First-principles data

PET-OMat-S (machine-learned potential) predicts that MoPt3Al2 in P4/mmm has a lowest q = 0 optical phonon frequency ν_opt (minus sign if imaginary) of 46.24 1/cm. r2SCAN gives MgFeAl4 in #51 a nearest-neighbour Fe–Al distance of 2.41 Å and a nearest-neighbour Mg–Fe distance of 2.73 Å. r2SCAN gives LaNiPdSbAs in P4/nmm a stiffness coefficient c11 of 164 GPa, a stiffness coefficient c12 of 84.1 GPa, a stiffness coefficient c13 of 82.4 GPa, a stiffness coefficient c33 of 175 GPa, a stiffness coefficient c44 of 45.3 GPa and a stiffness coefficient c66 of 40.6 GPa. r2SCAN+rVV10 gives Tl3Mn2VTe6 in C2/m a maximum ρλ over the transport axes of 46.9 ×10⁻¹⁶ Ω m² and a transport spin polarization P_t of 27 %. r2SCAN gives Hf4Al2CN in #164 a Hf 5d partial density of states at the Fermi level per eV per Hf atom of 0.58, an Al 3p partial density of states at the Fermi level per eV per Al atom of 0.16, a C 2p partial density of states at the Fermi level per eV per C atom of 0.048 and a N 2p partial density of states at the Fermi level per eV per N atom of 0.042. r2SCAN predicts that YbSbO3 in #148 has a heat of formation of -2.31 eV/atom. HSE06 predicts that the (100) surface plane of LaPdSb2 in #129 (6.7 Å film) (remark: doubtful: it includes the strain energy of another functional's geometry) has a specific surface energy of 0.91 J m⁻². r2SCAN predicts that RhPt2Ag in #166 has a site-projected magnetic moment of Rh of 0.67 Bohr magnetons and a site-projected magnetic moment of Pt of 0.18 Bohr magnetons. DD-RSH-CAM gives an interstitial H atom in Mg2B24C in #118 an ε(+/0) − E_v of 2.38 eV, an E_c − ε(+/0) of 1.13 eV, an ε(0/-) − E_v of 2.76 eV and an E_c − ε(0/-) of 0.74 eV. HSE06 with spin–orbit coupling predicts that holes in CaZr(BO3)2 in R-3 has a maximum S²σ/τ at 300 K of 21 ×10¹⁰ W/(m K² s), a maximum S²σ/τ at 600 K of 32 ×10¹⁰ W/(m K² s) and a maximum S²σ/τ at 900 K of 33 ×10¹⁰ W/(m K² s). r2SCAN predicts that BaS4O13 in C2/c has a stiffness coefficient c44 of 12.4 GPa, a stiffness coefficient c55 of 19.5 GPa, a stiffness coefficient c66 of 19.7 GPa, a stiffness coefficient c15 of 6.5 GPa, a stiffness coefficient c25 of 5.3 GPa and a stiffness coefficient c35 of 8.3 GPa. TPSS predicts that alpha-chromium (-0.5% biaxial strain in the (001) plane) has a V/N of 11.1 A^3/atom. In experiments on unstrained Cr (Im-3m), the volume is 11.99 Å³/atom (diffraction).